DFT results

## FeSi-type TcSi
r²SCAN-L results
density of states within about 0.4 eV of the Fermi energy: 0.699 states/eV per atom

## MgRhCo$_{2}$C [P4/mmm, No. 123], neutral Mg antisite on the Rh site (Mg$_{Rh}$), supercell of 30 atoms
DFT-LDA results
density of states within about 0.4 eV of the Fermi energy: 0.892 states/eV per atom
net spin magnetisation per cell: 0.019 μB
max. atomic spin moment m$_{s}$: 0.004 μB

## TiCoAl5 [P4/mmm], neutral Co-on-Al antisite (11-fold site), 28-atom cell
DFT-LDA results
density of states within about 0.4 eV of the Fermi energy: 0.476 states/eV per atom

## SnPt$_{7}$Al$_{4}$ [Cm, No. 8], well-separated dopants
HSE results
density of states within about 0.4 eV of the Fermi energy: 0.276 states/eV per atom

## Nb$_{5}$Se$_{4}$ [I4/m, No. 87], Ti substituting for Nb (Ti$_{Nb}$) (7-fold site), 1 of 15 replaced
HSE results
density of states within about 0.4 eV of the Fermi energy: 0.401 states/eV per atom

## WNbS4 [P-6m2], Fe substituting for Nb, 1 in 4
GGA-PBEsol results
density of states within about 0.4 eV of the Fermi energy: 0.186 states/eV per atom

## MnPd5 [Amm2], +1.5% uniaxial strain along [100], other dimensions held
r²SCAN results
density of states within about 0.4 eV of the Fermi energy: 1.208 states/eV per atom
max. atomic spin moment m$_{s}$: 4.334 μB
strain-induced change in total energy: 2.651 meV/atom
σ$_{uniaxial}$ (tensile > 0): 3.538 GPa

## Sc$_{4}$CSeS$_{2}$ [Cmmm, No. 65]
GGA-PBEsol results
density of states within about 0.4 eV of the Fermi energy: 0.320 states/eV per atom

## Y$_{5}$Ru$_{2}$Ga [Fmmm, No. 69], Zn substituting for Ga (Zn$_{Ga}$), 1 of 4 replaced
r²SCAN+SOC results
density of states within about 0.4 eV of the Fermi energy: 0.706 states/eV per atom

## Co$_{3}$Si$_{2}$ [P$\bar{6}$m2, No. 187], neutral vacancy on the Si sublattice (V$_{Si}$) (8-fold site), supercell of 30 atoms
r²SCAN results
density of states within about 0.4 eV of the Fermi energy: 0.681 states/eV per atom
spin polarisation near the Fermi level: -38.51 %
net spin magnetisation per cell: 18.65 μB
max. atomic spin moment m$_{s}$: 1.649 μB

## Sr$_{2}$Ir$_{2}$GaSi [P4mm, No. 99]
BEEF-vdW results
density of states within about 0.4 eV of the Fermi energy: 0.487 states/eV per atom

## HfFe$_{5}$B$_{2}$ [Immm, No. 71], neutral vacancy on the B sublattice (V$_{B}$), supercell of 24 atoms
r²SCAN results
density of states within about 0.4 eV of the Fermi energy: 0.455 states/eV per atom
spin polarisation near the Fermi level: -7.21 %
net spin magnetisation per cell: 32.99 μB
max. atomic spin moment m$_{s}$: 2.589 μB

## Pd$_{6}$SeS [C2/m, No. 12], 2/2 superlattice
TASK results
density of states within about 0.4 eV of the Fermi energy: 0.477 states/eV per atom

## Ag$_{2}$Cu$_{5}$Al$_{5}$ [P3m1, No. 156]
r²SCAN results
density of states within about 0.4 eV of the Fermi energy: 0.299 states/eV per atom

## W$_{4}$BC [P2/c, No. 13], +0.75% (100) biaxial strain
GGA-PBEsol results
density of states within about 0.4 eV of the Fermi energy: 0.436 states/eV per atom
strain-induced change in total energy: 2.137 meV/atom
average in-plane normal stress (+ tensile, − compressive): 3.790 GPa

## C15 TiCo2 [Fd-3m], Cd substituting for Co, 1 in 16
GGA-PBEsol results
density of states within about 0.4 eV of the Fermi energy: 1.410 states/eV per atom
spin polarisation near the Fermi level: -1.19 %

## Hf5ZrTi2N4 [P1], neutral Hf vacancy (site 4 of 4), 36-atom cell
HSE results
density of states within about 0.4 eV of the Fermi energy: 0.377 states/eV per atom

## Cr$_{2}$Fe$_{4}$CoRu [P$\bar{4}$m2, No. 115], 1/1 superlattice
vdW-DF2 results
remark: doubtful: the cells may be in different spin or electronic states, so their differences needn't come from the stated change
density of states within about 0.4 eV of the Fermi energy: 1.335 states/eV per atom
spin polarisation near the Fermi level: 1.65 %
max. atomic spin moment m$_{s}$: 0.892 μB

## Ti$_{3}$AlC [Pm$\bar{3}$m, No. 221]
GGA-PBEsol results
density of states within about 0.4 eV of the Fermi energy: 0.666 states/eV per atom
isotropic shear modulus μ (Hill approximation): 108.5 GPa
Young's modulus (Voigt–Reuss–Hill average): 266.4 GPa
C$_{11}$: 346.9 GPa
C$_{12}$: 70.60 GPa
C$_{44}$: 92.31 GPa
measured: shear modulus 83.4 GPa (powder), Young's modulus 208.9 GPa (powder)

## SrCo$_{2}$Ga$_{9}$ [P6/mmm, No. 191]
r²SCAN+SOC results
remark: doubtful
density of states within about 0.4 eV of the Fermi energy: 0.198 states/eV per atom

## SrCa$_{5}$Pt$_{3}$Li$_{3}$ [Cm, No. 8]
r²SCAN+SOC results
remark: doubtful: the average over energy may be far from the value at the Fermi level itself, and can even change the other way
density of states within about 0.4 eV of the Fermi energy: 0.521 states/eV per atom

## AgCuAl6 [Fm-3m]
WC results
remark: doubtful
density of states within about 0.4 eV of the Fermi energy: 0.387 states/eV per atom

## HfV$_{8}$W$_{3}$ [P3m1, No. 156]
optB88-vdW results
density of states within about 0.4 eV of the Fermi energy: 0.766 states/eV per atom

## La$_{2}$Zn$_{4}$Ga$_{3}$Sn [C222, No. 21], Zr substituting for La (Zr$_{La}$), 1 of 6 replaced
r²SCAN+SOC results
density of states within about 0.4 eV of the Fermi energy: 0.258 states/eV per atom

## Ti$_{3}$GeN [Cmcm, No. 63], neutral vacancy on the N sublattice (V$_{N}$), supercell of 30 atoms
GGA-PBEsol results
density of states within about 0.4 eV of the Fermi energy: 0.642 states/eV per atom

## SrCu$_{3}$Ge$_{2}$ [P6$_{3}$/mmc, No. 194]
r²SCAN results
density of states within about 0.4 eV of the Fermi energy: 0.380 states/eV per atom

## Fe$_{3}$Co$_{3}$Pt$_{2}$ [Pmm2, No. 25], 1/1 superlattice
r²SCAN results
density of states within about 0.4 eV of the Fermi energy: 0.829 states/eV per atom
spin polarisation near the Fermi level: -68.51 %
max. atomic spin moment m$_{s}$: 2.938 μB

## Ir2BiO6 [P-31m], neutral Bi interstitial, 27-atom cell
GGA-PBEsol results
remark: not the ground state
density of states within about 0.4 eV of the Fermi energy: 0.575 states/eV per atom
spin polarisation near the Fermi level: -7.45 %
net spin magnetisation per cell: 2.034 μB
max. atomic spin moment m$_{s}$: 0.272 μB

## Ba$_{2}$YPd$_{3}$Sb$_{4}$ [C222, No. 21], Sn substituting for Sb (Sn$_{Sb}$) (site 2 of 3), 1 of 12 replaced
r²SCAN results
density of states within about 0.4 eV of the Fermi energy: 0.372 states/eV per atom

## HfScNi$_{4}$Si$_{4}$ [Cmmm, No. 65]
GGA-PBEsol results
density of states within about 0.4 eV of the Fermi energy: 0.602 states/eV per atom
isotropic shear modulus μ (Hill approximation): 75.03 GPa
Young's modulus (Voigt–Reuss–Hill average): 196.8 GPa
max. Γ phonon freq. (computed cell): 506.9 1/cm
ScNi$_{2}$Si$_{2}$–HfNi$_{2}$Si$_{2}$ mixing energy (I4/mmm endmembers as reference): -0.602 meV/atom
Poisson's ratio from the Hill-averaged bulk and shear moduli: 0.311

## HfMo$_{23}$Ge$_{8}$ [I$\bar{4}$m2, No. 119]
r²SCAN results
density of states within about 0.4 eV of the Fermi energy: 0.472 states/eV per atom

## AuCu$_{4}$Si [C2/m, No. 12], neutral Cu antisite on the Au site (Cu$_{Au}$), supercell of 24 atoms
DFT-LDA results
remark: doubtful
density of states within about 0.4 eV of the Fermi energy: 0.348 states/eV per atom